Crystal; Symmetry; Case; Theory; Remark; Result; measured
La3CuAu2; Cmmm; -; r2SCAN; -; states at the Fermi level 0.75 per eV per atom; -
SrRuTeO6; P312; -; r2SCAN shifted to the HSE06 gap; -; "calculated onset above band gap 0.03 eV; onset of direct absorption at 10 per μm 2.01 eV; efficiency of an ideal solar cell 0.5 μm thick by direct absorption 21.1 %"; -
C12H16Br2O2; P-1; -; r2SCAN+rVV10 shifted to the HSE06 gap; -; "refractive index at long wavelengths 1.73; electronic permittivity 3.01; refractive index at 589 nm 1.77; birefringence at long wavelengths 0.293; birefringence at 589 nm 0.329; Abbe number 29"; -
HfRhNi2; P4/mmm; -; r2SCAN; -; "lattice constant a 3.750 Å; lattice constant c 3.840 Å"; -
RuAl(110)/rock salt-structured NaF(001); -; -; r2SCAN+rVV10; this method failed a lab check: a work of adhesion's change between two substrates; "work of separation 0.390 J/m²; work of adhesion (at most twice the metal's surface energy) 0.391 J/m²; contact angle 149 degrees"; -
PbGaF5; C2/c; -; r2SCAN; doubtful: it includes the strain energy of another functional's geometry; formation energy -2.75 eV per atom; -
Y8SiSe3S4; R-3m; -; r2SCAN; -; "field gradient Vzz (Si) -0.05 ×10²¹ V/m²; field gradient's asymmetry (Si) 0.00; field gradient Vzz (Se) -2.29 ×10²¹ V/m²; field gradient's asymmetry (Se) 0.71"; -
Ba6NiPtAu2; R3; -; r2SCAN; -; "nearest neighbours (Ba–Ni) 3.14 Å; nearest neighbours (Ba–Pt) 3.15 Å; nearest neighbours (Ba–Au) 3.29 Å"; -
Al2SiTe; I-42d; at 600 K; r2SCAN+rVV10; -; "cubic forces at classical thermal displacements percent of harmonic 25; four phonon percent of heat carrying phonons scattering 16; tunnelling percent of conductivity 2"; -
HfVCo; Amm2; -; r2SCAN; metallic, and in good metals electrons carry most of the heat; "bulk over shear modulus 2.86; longitudinal sound speed 4.67 km/s; transverse sound speed 2.28 km/s; mean sound speed 2.56 km/s; Debye temperature 311 K; minimum lattice thermal conductivity 0.85 W/(m K)"; -
W2MoS6; P-6m2; -; r2SCAN+rVV10 and r2SCAN; -; "hole Frohlich coupling 0.005; hole polaron binding 0.26 meV; hole polaron mass 0.75 m_e"; -
BiSb3Te6; R-3m; -; r2SCAN+rVV10; -; "elastic constant (C11) 74.9 GPa; elastic constant (C12) 19.2 GPa; elastic constant (C13) 18.5 GPa; elastic constant (C33) 33.0 GPa; elastic constant (C44) 20.5 GPa; elastic constant (C14) 10.6 GPa"; -
CaNiAs; P-6m2; -; r2SCAN; -; "nearest neighbours (Ni–As) 2.30 Å; nearest neighbours (Ca–Ni) 3.12 Å"; -
Fr4ReN3; C2/c; N vacancy (V_{N}), Wyckoff 4e, x = 0, y = 0.85, z = 0.25, equilibrated with the competing phases the compound would decompose into; r2SCAN+rVV10 with HSE06 band edges; The perfect crystal gains by a distortion that a defect or a carrier set off in another calculation, so it is probably unstable at 0 K, and these numbers are for the undistorted form; "formation energy with Fermi level at valence band top (charge +3) 0.95 eV; formation energy with Fermi level at valence band top (charge +2) 0.40 eV; formation energy with Fermi level at valence band top (charge +1) 0.55 eV; formation energy with Fermi level at valence band top (charge 0) 2.12 eV; formation energy with Fermi level at valence band top (charge -1) 4.49 eV"; -
Rb2SeCl6; Fm-3m; -; PBEsol; -; lowest optical phonon at the zone centre (negative if imaginary) 38.07 cm⁻¹; -
Ag2ZnGeSe4; I-4; Zn vacancy (V_{Zn}), at the allowed chemical potentials that minimize its formation energy; r2SCAN with HSE06 band edges; further charges may be stable; "formation energy with Fermi level at valence band top (charge +2) 1.67 eV; formation energy with Fermi level at valence band top (charge +1) 1.57 eV; formation energy with Fermi level at valence band top (charge 0) 1.35 eV; formation energy with Fermi level at valence band top (charge -1) 1.67 eV; formation energy with Fermi level at valence band top (charge -2) 1.97 eV"; -
Sr2Y3Te6; C2/m; -; r2SCAN+rVV10; -; "interband ε2 (0.5 eV) 0.06; interband ε2 (0.75 eV) 0.02; interband ε2 (1 eV) 0.01; interband ε2 (1.25 eV) 0.05; interband ε2 (1.5 eV) 0.10; interband ε2 (2 eV) 0.35"; -
monolayer SnSe on Ta(100); -; -; r2SCAN+rVV10 with HSE06 band edges; "the sheet didn't stay whole; this method failed a lab check: a barrier's change between two contacts, against spectra"; "electron barrier 0.341 eV; hole barrier 1.204 eV"; -
Ti4C; I41/amd; -; HSE03+SOC; -; volume 14.2 Å³ per atom; -
Fm-3m ThP(100)/Fm-3m RbF(100); -; -; r2SCAN+rVV10; this method failed a lab check: work of separation; work of separation 0.75 J/m²; -
AuZn5; P-62m; -; r2SCAN; -; net magnetic moment 0.00 μB per atom; -
orthorhombic silicon diarsenide; -; Sn substituting for As (Sn_{As}), Wyckoff site 4h, x = 0.1, y = 0.61, z = 0.5; r2SCAN+rVV10 with HSE06 band edges; -; emission width at 300 K (electron capture at charge 0) 0.23 eV; -
Lu5N4; R-3m; on the lattice of Sc5N4; r2SCAN+D3(BJ); -; density of states within about 0.2 eV of the Fermi level 0.271 states/eV per atom; -
Cs3La2YO6; C2/m; -; r2SCAN+SOC; -; r2SCAN gap with the coupling 3.01 eV; -
YPt5Si2; Immm; -; r2SCAN; -; "mean Bader charge (Y) 1.89 e; mean Bader charge (Pt) -0.95 e; mean Bader charge (Si) 1.43 e"; -
Ti2CoIr; Fm-3m; -; r2SCAN; -; "sizes of spin moments (with spin-orbit coupling, Co) 1.63 μB; net spin moment (with spin-orbit coupling) 1.69 μB per formula unit"; -
K3Ag3MgBr8; R-3m; -; HSE06; -; "calculated least direct gap 3.97 eV; calculated band gap with spin-orbit coupling 3.79 eV"; -
Ag2CdGeTeSe3; Cm; excess electron self-trapped as a small polaron; r2SCAN+rVV10; no self-trapped carrier was found; trapping energy 0.00 eV; -
ZnFe2F6; P4_2/mnm; -; r2SCAN+U shifted to the HSE06 gap; -; "refractive index at 589 nm (across c) 1.55; refractive index at 589 nm (along c) 1.56"; -
GaSn4Se6; Cc; -; HSE06; -; calculated band gap 0.00 eV; -
AgTe; Pnma; -; r2SCAN+D3; -; volume 25.8 Å³ per atom; volume = 25.74 Å³/atom (diffraction)
CuMg30MnO32; P4/mmm; -; r2SCAN+U; -; "gap slope with pressure -6.3 meV/GPa; calculated gap slope with log volume 1.05 eV; log moment slope with log volume 0.21; hydrostatic bulk modulus 167 GPa"; -